Simulation summary

Within GGA-PBEsol, TlNaS in No. 156 is found to have a volume of 26.4 Å³ per atom. Within r²SCAN, Ca6RhCu2 in P21/c is found to have a volume of 29.6 Å³ per atom. Within PET-OMat-S (machine-learned potential), cubic scandium(III) nitride is found to have a volume of 11.5 Å³ per atom. When ScN (Fm-3m) is measured, the volume is 10.94 Å³/atom (diffraction). RbMg4P3 in R-3m was studied in MACE-MPA-0 (machine-learned potential), where its volume equals 23.9 Å³ per atom. Within r²SCAN+rVV10, C2H12ClNNa2O8P2 in No. 11 is found to have a volume of 9.9 Å³ per atom. In the lab, it shows a volume of 10.29 Å³/atom (298 K, diffraction). InGa4Sb5 in R3m was studied in SG4, where its volume equals 29.6 Å³ per atom. Au3PtK2 in No. 166 was studied in r²SCAN, where its volume equals 21.6 Å³ per atom. Within HSE, Cr2TiHf3Si4 in No. 38 (uniaxially strained by +2% along [100]) is found to have a volume of 15.6 Å³ per atom. Within r²SCAN, PbAl2HfO6 in Amm2 is found to have a volume of 11.2 Å³ per atom. Within PET-MAD-S 1.6 (machine-learned potential), KNa2Sb in Fm-3m (+1.6% biaxial strain in the (001) plane) is found to have a volume of 28.9 Å³ per atom. Within HSE06+D3(BJ), AuBF5 in No. 85 is found to have a volume of 13.2 Å³ per atom. Within r²SCAN, Pd3Cu2Ga4 in C2/m is found to have a volume of 14.2 Å³ per atom. Sr4AgAuO6 in Cmcm (at 20 GPa) was studied in r²SCAN, where its volume equals 13.5 Å³ per atom. Within MACE-MPA-0 (machine-learned potential), ZnHgSTe in No. 160 is found to have a volume of 28.4 Å³ per atom. Within r²SCAN, TiSc2SrS6 in No. 193 (treated as non-magnetic) is found to have a volume of 24.9 Å³ per atom. ordered In0.5Ga0.5N in No. 26 was studied in r²SCAN+rVV10, where its volume equals 13.2 Å³ per atom. Within PET-OMat-S (machine-learned potential), TiWSi3C5 in No. 156 is found to have a volume of 11.6 Å³ per atom. β-caesium tin bromide (biaxial ε_∥ = -1.5%, (001) plane) was studied in r²SCAN, where its volume equals 38.5 Å³ per atom. Within r²SCAN+rVV10, Zn4O3S in No. 121 is found to have a volume of 13.3 Å³ per atom. Within r²SCAN, Sr2LuFeO6 in Fm-3m (+1% biaxial strain in the (001) plane) (remark: not the ground state) is found to have a volume of 12.9 Å³ per atom. MoY6O12 in No. 148 was studied in r²SCAN+rVV10, where its volume equals 13.4 Å³ per atom. Al3Au4AgSr2 in No. 115 was studied in r²SCAN, where its volume equals 21.8 Å³ per atom. Within EAM (force field), Co2Fe in No. 12 is found to have a volume of 11.3 Å³ per atom. FeMnCaSi2 in No. 119 was studied in r²SCAN, where its volume equals 16.4 Å³ per atom. Sc3AsO6 in No. 143 was studied in r²SCAN+rVV10, where its volume equals 13.0 Å³ per atom. Within AM05, TaNO in No. 12 (biaxial ε_∥ = -1.6%, (001) plane) is found to have a volume of 13.1 Å³ per atom. Measurements on unstrained TaNO (C2/m) find a volume of 13.51 Å³/atom (diffraction). Ag3Ni5 in No. 69 (uniaxially strained by -2.4% along [100]) was studied in PET-OMat-S (machine-learned potential), where its volume equals 13.2 Å³ per atom. Na2Ca3PbO6 in C2/m was studied in r²SCAN, where its volume equals 13.3 Å³ per atom. GaRh4Mg3 in No. 123 was studied in r²SCAN, where its volume equals 14.3 Å³ per atom. H4CrO2I2 in Pmna (at 2.5 GPa) was studied in rev-vdW-DF2, where its volume equals 15.0 Å³ per atom. TeSe2 in No. 166 was studied in rVV10, where its volume equals 29.0 Å³ per atom. PdNaKAs2 in No. 63 was studied in HSE, where its volume equals 24.9 Å³ per atom.